1. β-cobalt pyroarsenate (space group C2/m): r2SCAN+U volume per atom 11.9 Å³ per atom [experimental value: Co2As2O7 (P-1): volume 11.81 Å³/atom (295 K, diffraction)]
2. SrHg₂In₂ (space group I4/mmm): DFT (r2SCAN) (remark: without LO-TO splitting) highest optical phonon frequency at Γ 125 cm⁻¹
3. RuTa₃Se₈ (space group Imm2), 99Ru Mössbauer parameters: r2SCAN+rVV10 Ru isomer shift δ (vs. Ru metal) -0.55 mm/s, Ru Mössbauer quadrupole coupling constant e²qQ -0.21 mm/s, Vzz at the Ru nucleus -2.74 ×10²¹ V/m², η of the EFG at Ru 0.76
4. BiIn₂Te₄ (space group R3̄m): optB86b-vdW formation energy from the elements -0.23 eV per atom
5. scandium monotelluride (space group P6₃/mmc), Mn substitutional on Sc (Mn_Sc), 1 in every 16 substituted: AM05 (remark: doubtful: it includes the strain energy of another functional's geometry) energy of substitution 2.47 eV
6. CoNiInSb (space group Pmma), +3% (100) biaxial strain: PBEsol+DMFT computed energy band gap 0.00 eV
7. Y4SnCSb (space group Cmcm): DFT (r2SCAN) DOS-weighted average of E − EF over occupied C 2p states -2.74 eV, 5s-projected electron count per Sb site in the occupied bands 1.5, DOS-weighted average of E − EF over occupied Sb 5s states -10.05 eV, 5p-projected electron count per Sb site in the occupied bands 3.9, DOS-weighted average of E − EF over occupied Sb 5p states -3.29 eV
8. V₂Se₉ (space group C2/c): r2SCAN+rVV10 ΔE to next VB (same spin) 0.00 eV